{"compound": "LaCuAl5", "space_group": "P4/mmm", "method": "DFT-r2SCAN", "volume [A^3/atom]": 19}
{"compound": "PdNb2S6", "space_group": "C2/m", "system": "ε_[010] = -2%, uniaxial", "method": "rVV10", "volume [A^3/atom]": 20}
{"compound": "zinc-blende AlP", "space_group": "F-43m", "method": "WC", "volume [A^3/atom]": 21}
{"compound": "RbCrCl3", "space_group": "P-1", "method": "r²SCAN+U+rVV10", "volume [A^3/atom]": 26}
{"compound": "KCu2MnCl8", "space_group": "P-1", "method": "r²SCAN+U+rVV10", "volume [A^3/atom]": 24}
{"compound": "CdHgZnS3", "space_group": "P3m1", "method": "DFT (LDA)", "volume [A^3/atom]": 22}
{"compound": "Ti7W8", "space_group": "P42/mnm", "method": "DFT-r2SCAN", "volume [A^3/atom]": 16}
{"compound": "ordered Ba0.5Sr0.5Si2O2N2", "space_group": "P1", "method": "DFT-r2SCAN", "volume [A^3/atom]": 13}
{"compound": "TbCd2Sn", "space_group": "P4/mmm", "method": "r²SCAN+rVV10", "volume [A^3/atom]": 23}
{"compound": "Pb4Sn3S6Se", "space_group": "Cm", "method": "DFT-HSE06", "volume [A^3/atom]": 26}
{"compound": "RbBr (rubidium bromide)", "space_group": "P63/mmc", "method": "WC", "volume [A^3/atom]": 40, "expt.": "RbBr (Fm-3m): volume 40.65 Å³/atom (diffraction)"}
{"compound": "YNbO3", "space_group": "Pnma", "method": "DFT-r2SCAN", "volume [A^3/atom]": 12}
{"compound": "ordered HfSe1.5S0.5", "space_group": "Pmn21", "method": "r²SCAN+rVV10", "volume [A^3/atom]": 25}
{"compound": "Ti2RhPtGa2", "space_group": "P-6m2", "system": "(0001) plane strained biaxially by +2.4%", "method": "DFT-HSE06", "volume [A^3/atom]": 15}
{"compound": "Sr2SCl2", "space_group": "P-3m1", "method": "rVV10", "remark": "doubtful: it relaxed to a cell whose proportions differ from the given one's by over 8%", "volume [A^3/atom]": 29}
{"compound": "RhB", "space_group": "I41md", "method": "DFT-HSE06", "volume [A^3/atom]": 10}
{"compound": "Nb2PdSi2", "space_group": "Immm", "method": "DFT-PBEsol", "volume [A^3/atom]": 15}
{"compound": "K2AgIrCl6", "space_group": "P-3m1", "method": "MACE-MPA-0 (machine-learned potential)", "volume [A^3/atom]": 29}
{"compound": "cubic YOH", "space_group": "F-43m", "method": "HSE12", "volume [A^3/atom]": 12}
{"compound": "Ti2Ni3Si4", "space_group": "Cmce", "method": "DFT-r2SCAN", "volume [A^3/atom]": 12}
{"compound": "CoInO4", "space_group": "P21/c", "method": "DFT-r2SCAN", "volume [A^3/atom]": 11}
{"compound": "Mo12AlGe3", "space_group": "Pmmm", "method": "DFT-r2SCAN", "volume [A^3/atom]": 15}
{"compound": "AmCm4O10", "space_group": "R-3m", "method": "DFT-r2SCAN", "volume [A^3/atom]": 13}
{"compound": "ordered Ge0.25Si0.75", "space_group": "P-6m2", "method": "DFT-HSE06", "volume [A^3/atom]": 21}
{"compound": "Th5SbTe4", "space_group": "I4/m", "method": "r²SCAN+rVV10", "volume [A^3/atom]": 31}
{"compound": "Al2Ga2Se3S2", "space_group": "Cm", "method": "DFT-PBEsol", "volume [A^3/atom]": 20}
{"compound": "CrCo", "space_group": "Pnma", "system": "under 20 GPa pressure", "method": "SOGGA11", "volume [A^3/atom]": 11}
{"compound": "Mo5Si3C", "space_group": "P63/mcm", "method": "DFT-r2SCAN", "volume [A^3/atom]": 13}
{"compound": "ordered Al0.25Ga0.75P0.5As0.5", "space_group": "Cm", "method": "DFT-r2SCAN", "volume [A^3/atom]": 22}
{"compound": "Cu2Ta4O11", "space_group": "P1", "method": "r²SCAN+U", "volume [A^3/atom]": 12}
{"compound": "LiCdAlTe3", "space_group": "Cm", "method": "DFT-HSE06", "volume [A^3/atom]": 32}
{"compound": "MnPd3Al4", "space_group": "P4/mmm", "method": "MACE-MPA-0 (machine-learned potential)", "volume [A^3/atom]": 14}